{"compound": "CaF2-type nickel disilicide", "method": "DFT (PBEsol)", "lattice constant a [Å]": 5.389, "density [g/cm³]": 4.875, "mean distance to the nearest neighbour [Å]": 2.333, "shortest distance between two atoms [Å]": 2.333, "measured": "a = 5.39 Å (fluorite), density 4.83 g/cm³ (cubic, 298 K)"}
{"compound": "ordered In0.5Al0.5P", "space_group": "P-4m2, #115", "method": "DFT (PBEsol)", "lattice constant a [Å]": 4.008, "lattice constant c [Å]": 5.665, "density [g/cm³]": 3.718, "mean distance to the nearest neighbour [Å]": 2.420, "shortest distance from In to its first shell of neighbours [Å]": 2.527, "longest distance from In to its first shell of neighbours [Å]": 2.527}
{"compound": "ZnPdMg4", "space_group": "C2/m, #12", "system": "-1% uniaxial strain along [010]", "method": "DFT (PBE)", "lattice constant a [Å]": 10.70, "lattice constant b [Å]": 3.288, "lattice constant c [Å]": 6.684, "density [g/cm³]": 4.001, "mean distance to the nearest neighbour [Å]": 2.765, "shortest distance from Pd to its first shell of neighbours [Å]": 2.748}
{"compound": "Al2AgTi", "space_group": "P-6m2, #187", "method": "DFT (PBEsol)", "lattice constant a [Å]": 2.886, "lattice constant c [Å]": 8.904, "density [g/cm³]": 5.421, "mean distance to the nearest neighbour [Å]": 2.776}
{"compound": "rhombohedral antimony", "space_group": "R-3m, #166", "system": "at 2 GPa", "method": "DFT (PBEsol)", "lattice constant a [Å]": 4.284, "lattice constant c [Å]": 10.83, "density [g/cm³]": 7.049, "mean distance to the nearest neighbour [Å]": 2.910, "shortest distance from Sb to its first shell of neighbours [Å]": 2.910, "longest distance from Sb to its first shell of neighbours [Å]": 2.910, "measured": "Sb (A7, alpha-arsenic type, R-3m) at ambient pressure: a = 4.3, c = 11.252 Å; Sb (grey, R-3m) at ambient pressure: density 6.69 g/cm³"}
{"compound": "tetragonal silver(I) iodide", "space_group": "P4/nmm, #129", "system": "+1.5% biaxial strain in the (001) plane", "method": "PBE+D3(BJ)", "lattice constant a [Å]": 4.457, "lattice constant c [Å]": 6.109, "density [g/cm³]": 6.425, "mean distance to the nearest neighbour [Å]": 2.893, "shortest distance from I to its first shell of neighbours [Å]": 2.893, "longest distance from I to its first shell of neighbours [Å]": 2.893, "measured": "unstrained AgI (iodyrite, P63mc): density 5.7 g/cm³ (calculated from X-ray cell)"}
{"compound": "ordered Li3Cd0.5Zn0.5", "space_group": "R-3m, #166", "system": "Au on the Li site (Au_{Li}) (next to 1 Cd, 10 Li and 3 Zn), 1 in 24", "method": "DFT (PBEsol)", "lattice constant a [Å]": 4.523, "lattice constant c [Å]": 22.29, "mean distance from the doped site to its 14 nearest neighbours [Å]": 2.891, "change in volume per atom [%]": -1.917}
{"compound": "Al3NP2", "space_group": "P3m1, #156", "system": "+1.6% biaxial strain in the (11-20) plane", "method": "DFT (r2SCAN)", "lattice constant a [Å]": 3.643, "lattice constant c [Å]": 9.102, "density [g/cm³]": 2.526, "mean distance to the nearest neighbour [Å]": 2.134, "shortest distance from N to its first shell of neighbours [Å]": 1.906, "longest distance from N to its first shell of neighbours [Å]": 2.246}
{"compound": "ZnBi", "space_group": "Pbca", "method": "DFT (PBE)", "lattice constant a [Å]": 6.507, "lattice constant b [Å]": 8.089, "lattice constant c [Å]": 8.457, "density [g/cm³]": 8.187, "mean distance to the nearest neighbour [Å]": 2.741, "shortest distance between two atoms [Å]": 2.701}
{"compound": "CrB-type niobium monoboride", "system": "+0.5% uniaxial strain along [010]", "method": "DFT (PBEsol)", "lattice constant a [Å]": 3.273, "lattice constant b [Å]": 8.734, "lattice constant c [Å]": 3.150, "density [g/cm³]": 7.650, "mean distance to the nearest neighbour [Å]": 2.135, "shortest distance from B to its first shell of neighbours [Å]": 1.875, "measured": "NbB (Cmcm): a = 3.296, b = 8.722, c = 3.165 Å (polycrystal, 295 K, powder X-ray diffraction, on the paper's own axes); unstrained NbB (Cmcm): density 7.5 g/cm³"}
{"compound": "I-gold monobromide", "space_group": "I41/amd, #141", "system": "+1.5% biaxial strain in the (001) plane", "method": "PBE+D3(BJ)", "lattice constant a [Å]": 7.126, "density [g/cm³]": 8.011, "strain normal to the (001) plane [%]": -1.074, "measured": "unstrained AuBr (I41/amd): a = 6.94, c = 9.252 Å (diffraction); unstrained AuBr (tetragonal): density 8.2 g/cm³ (298 K)"}
{"compound": "zinc-blende ZnSe", "space_group": "F-43m, #216", "method": "DFT (r2SCAN)", "lattice constant a [Å]": 5.665, "density [g/cm³]": 5.274, "mean distance to the nearest neighbour [Å]": 2.453, "shortest distance from Zn to another atom [Å]": 2.453, "measured": "a = 5.668 Å (cubic, 300 K), density 5.27 g/cm³ (Irtran 4)"}
{"compound": "Ba2N (dibarium nitride)", "space_group": "R-3m, #166", "method": "DFT (PBEsol)", "lattice constant a [Å]": 3.921, "lattice constant c [Å]": 22.48, "density [g/cm³]": 4.804, "mean distance to the nearest neighbour [Å]": 2.704, "shortest distance from N to its first shell of neighbours [Å]": 2.704, "longest distance from N to its first shell of neighbours [Å]": 2.704, "measured": "a = 4.029, c = 22.425 Å (293 K)"}
{"compound": "hexagonal diamond silicon", "space_group": "P63/mmc, #194", "method": "DFT (PBEsol)", "lattice constant a [Å]": 3.826, "lattice constant c [Å]": 6.326, "density [g/cm³]": 2.326, "mean distance to the nearest neighbour [Å]": 2.348, "shortest distance from Si to its first shell of neighbours [Å]": 2.348, "longest distance from Si to its first shell of neighbours [Å]": 2.366, "measured": "a = 3.8, c = 6.28 Å (δ-Si, α-La type, decompressed from β-Si); Si (Fd-3m): density 2.33 g/cm³ (bulk)"}
{"compound": "wurtzite boron phosphide", "system": "-1.2% biaxial strain in the (11-20) plane", "method": "DFT (PBEsol)", "lattice constant a [Å]": 3.153, "lattice constant c [Å]": 5.212, "density [g/cm³]": 3.069, "mean distance to the nearest neighbour [Å]": 1.934, "shortest distance from B to its first shell of neighbours [Å]": 1.934, "longest distance from B to its first shell of neighbours [Å]": 1.953, "measured": "unstrained BP (sphalerite, F-43m): density 2.97 g/cm³ (theoretical (X-ray) density)"}
{"compound": "CuAu-type In0.5Ga0.5P", "system": "-1.5% biaxial strain in the (001) plane", "method": "DFT (PBEsol)", "lattice constant a [Å]": 3.926, "lattice constant c [Å]": 5.767, "density [g/cm³]": 4.604, "mean distance to the nearest neighbour [Å]": 2.402, "shortest distance from Ga to its first shell of neighbours [Å]": 2.366, "longest distance from Ga to its first shell of neighbours [Å]": 2.366}